Computed values

RbPdNp2S4 in Cmcm was studied in r2SCAN meta-GGA, where its average volume per atom equals 24.7 Å^3/atom. Within r2SCAN meta-GGA, Zn₂Pt₄Y₃ in No. 12 is found to have an average volume per atom of 19.9 Å^3/atom. Al₁₅Ir₂₄TiLa₈ in No. 35 was studied in r2SCAN meta-GGA, where its average volume per atom equals 17.6 Å^3/atom. YLa₅Se₄ in No. 87 was studied in r2SCAN meta-GGA, where its average volume per atom equals 29.9 Å^3/atom. Within r²SCAN+rVV10, B3AlSb3As in Pmm2 is found to have an average volume per atom of 19.4 Å^3/atom. Within r2SCAN meta-GGA, In₅Au₂Ca in No. 71 is found to have an average volume per atom of 24.0 Å^3/atom. C₈H₇Cl₄N₂O₂ in No. 11 was studied in r²SCAN+rVV10, where its average volume per atom equals 11.5 Å^3/atom. As measured, it has a volume of 11.99 Å³/atom (100 K, diffraction). Within rVV10, Cu₂TeI₆ in No. 148 is found to have an average volume per atom of 35.8 Å^3/atom. Within r²SCAN+rVV10, Pd₂Sr₃Sb₄ in No. 12 is found to have an average volume per atom of 28.4 Å^3/atom. Within r2SCAN meta-GGA, RuMo₂V₃ in No. 65 is found to have an average volume per atom of 14.0 Å^3/atom. Within r²SCAN+D3(BJ), Cd₂MgTe₃ in No. 36 (-0.75% strain applied along the [001] axis) is found to have an average volume per atom of 34.0 Å^3/atom. Ti2NiAl8 in P4/mmm was studied in r²SCAN+SOC, where its average volume per atom equals 15.3 Å^3/atom. Within r²SCAN+SOC, Na2In3Br5 in C2/m is found to have an average volume per atom of 32.1 Å^3/atom. Within HSE06 hybrid DFT, Ni₂SbPO₈ in No. 44 is found to have an average volume per atom of 9.5 Å^3/atom. Within r²SCAN+rVV10, PtCdTe₂Cl₂ in No. 164 is found to have an average volume per atom of 26.7 Å^3/atom. orthorhombic SiSe2 in Ibam was studied in r²SCAN+D3(BJ), where its average volume per atom equals 28.0 Å^3/atom. Experiment gives SiSe2 (Ibam) a volume of 28.28 Å³/atom (diffraction).